[HSE06 hybrid DFT] BaMn2Si2O7 (space group C2/c): sizes of the largest moments within atomic spheres (Mn) = 4.16 μB
[HSE06 hybrid DFT] Rb3Na2HgF9 (space group P-3m1): sizes of the largest moments within atomic spheres (Hg) = 0.57 μB, sizes of the largest moments within atomic spheres (F) = 0.23 μB
[HSE06 hybrid DFT] Mg5CoO6 (space group C2/m): sizes of the largest moments within atomic spheres (Co) = 2.63 μB
[HSE06 hybrid DFT] KMnCl3 (space group Pnma): sizes of the largest moments within atomic spheres (Mn) = 4.45 μB; vs measured: ordered moment = 4.6 μB (α, for Mn)
[HSE06 hybrid DFT] RbNa2NiO2 (space group I4/mmm): sizes of the largest moments within atomic spheres (Ni) = 0.90 μB
[HSE06 hybrid DFT] TiNbO4 (space group Cmmm): sizes of the largest moments within atomic spheres (Ti) = 0.47 μB, sizes of the largest moments within atomic spheres (Nb) = 0.20 μB
[HSE06 hybrid DFT] Cr14MoO24 (space group P-1): sizes of the largest moments within atomic spheres (Cr) = 2.45 μB
[HSE06 hybrid DFT] Tl2MnUCl8 (space group P2/m): sizes of the largest moments within atomic spheres (Mn) = 4.39 μB, sizes of the largest moments within atomic spheres (U) = 1.87 μB
[HSE06 hybrid DFT] HgZnNi2F8 (space group Cmmm): sizes of the largest moments within atomic spheres (Ni) = 1.76 μB
[HSE06 hybrid DFT] LiIrF5 (space group C2/c): sizes of the largest moments within atomic spheres (Ir) = 0.52 μB
[HSE06 hybrid DFT] YCr2MoO6 (space group R3): sizes of the largest moments within atomic spheres (Cr) = 2.44 μB, sizes of the largest moments within atomic spheres (Mo) = 1.68 μB
[HSE06 hybrid DFT] AgNiIrF6 (space group P-31c): sizes of the largest moments within atomic spheres (Ni) = 1.76 μB
[HSE06 hybrid DFT] RhF4 (space group Cmmm): sizes of the largest moments within atomic spheres (Rh) = 0.53 μB, sizes of the largest moments within atomic spheres (F) = 0.15 μB
[HSE06 hybrid DFT] K2PtF8 (space group C2/m): sizes of the largest moments within atomic spheres (F) = 0.48 μB, sizes of the largest moments within atomic spheres (Pt) = 0.44 μB
[HSE06 hybrid DFT] YMn7O12 (space group Im-3): sizes of the largest moments within atomic spheres (Mn) = 3.50 μB
[HSE06 hybrid DFT] PdCr2O6 (space group Pnnm): sizes of the largest moments within atomic spheres (Cr) = 1.73 μB
[HSE06 hybrid DFT] CaCo2Mn4O12 (space group C2): sizes of the largest moments within atomic spheres (Mn) = 2.63 μB
[HSE06 hybrid DFT] MnCr2TeO8 (space group Cmmm): sizes of the largest moments within atomic spheres (Mn) = 2.58 μB, sizes of the largest moments within atomic spheres (Cr) = 2.38 μB
[HSE06 hybrid DFT] Na2CeAu2Se4 (space group C2/m): sizes of the largest moments within atomic spheres (Ce) = 0.86 μB
[HSE06 hybrid DFT] LiMo2O4 (space group C2/c): sizes of the largest moments within atomic spheres (Mo) = 1.56 μB
[HSE06 hybrid DFT] LiMn(HPO4)2 (space group P21212): sizes of the largest moments within atomic spheres (Mn) = 3.35 μB
[HSE06 hybrid DFT] NiHCl4 (space group P-1): sizes of the largest moments within atomic spheres (Ni) = 1.67 μB, sizes of the largest moments within atomic spheres (Cl) = 0.10 μB
[HSE06 hybrid DFT] Ba4CoOs2O12 (space group R-3m): sizes of the largest moments within atomic spheres (Co) = 2.67 μB, sizes of the largest moments within atomic spheres (Os) = 0.39 μB
[HSE06 hybrid DFT] KCrV2O7 (space group P2/c): sizes of the largest moments within atomic spheres (Cr) = 2.42 μB
[HSE06 hybrid DFT] Bi4FeAl7O18 (space group P2): sizes of the largest moments within atomic spheres (Fe) = 4.01 μB, sizes of the largest moments within atomic spheres (O) = 0.11 μB
[HSE06 hybrid DFT] BaMn2O3 (space group Immm): sizes of the largest moments within atomic spheres (Mn) = 4.05 μB; vs measured: ordered moment = 4.7 μB (for Mn, roughly, at 3 K, by neutron diffraction, on a powder)
[HSE06 hybrid DFT] CeBi2O4Br (space group P4/mmm): sizes of the largest moments within atomic spheres (Ce) = 0.93 μB
[HSE06 hybrid DFT] Tl2Ni(H2P2O7)2·2H2O (space group P-1): sizes of the largest moments within atomic spheres (Ni) = 1.75 μB
[HSE06 hybrid DFT] Cu4MgGa2Al2O4(AsO4)4 (space group P1): sizes of the largest moments within atomic spheres (Cu) = 0.77 μB
[HSE06 hybrid DFT] Ca2AgWO6 (space group P21/c): sizes of the largest moments within atomic spheres (Ag) = 0.48 μB, sizes of the largest moments within atomic spheres (O) = 0.12 μB
[HSE06 hybrid DFT] FrMgCoF6 (space group Imma): sizes of the largest moments within atomic spheres (Co) = 3.21 μB, sizes of the largest moments within atomic spheres (F) = 0.10 μB
[HSE06 hybrid DFT] CePO4 (space group P6222): sizes of the largest moments within atomic spheres (Ce) = 0.95 μB